DFT results

Formula & Symmetry & System & Method & Remark & Result & observed \\
\hline
BaCdSr$_{2}$Te$_{4}$ & #10 & - & r2SCAN & - & volume 37.2 Å³/atom & - \\
orthorhombic Ag$_{3}$PS$_{4}$(010) with a hexagonal Zr$_{2}$InN(10$\bar{1}$0) overlayer & - & - & r2SCAN+rVV10 & this method failed a lab check: work of separation & work of separation 1.31 J/m² & - \\
monoclinic S$_{3}$Ta & - & - & r2SCAN+rVV10 & - & bulk modulus 48 GPa & - \\
AlB2-type B$_{2}$Cr & - & under biaxial strain of -1.5% in the (0001) plane & LDA (VWN) & - & density of states within about 0.2 eV of the Fermi level 0.792 states/eV per atom; mean Fermi velocity 2.870 10⁵ m/s; spin polarisation near the Fermi level 45.08 %; largest spin moment on one atom 0.545 μB & B2Cr (P6/mmm): ordered moment 0.5 μB (for Cr, in a cycloidal order, by neutron scattering, on a very thin sample) \\